{"compound": "IrNb", "space_group": "P4/mmm", "measured": "IrNb (phase not stated): band gap 0 eV (a metal, no gap)", "method": "optB88-vdW", "computed band gap [eV]": 0.0}
{"compound": "BeHgS2", "space_group": "R3m", "method": "GLLB-SC", "hole conductivity effective mass (directional harmonic mean) [m_0]": 0.468}
{"compound": "CoKS2", "space_group": "R-3m", "method": "r²SCAN+rVV10", "volumetric mass density [g cm⁻³]": 3.73, "E_compound − E_competing phases [meV/atom]": 28, "cohesive energy per atom [eV atom⁻¹]": 3.84}
{"compound": "zinc-blende InP", "space_group": "F-43m", "system": "+2% biaxial strain in the (111) plane, other dimensions held", "measured": "unstrained InP (F-43m): band gap 1.42 eV (Varshni fit to 0 K)", "method": "GW (G₀W₀@PBE)", "computed band gap [eV]": 0.9}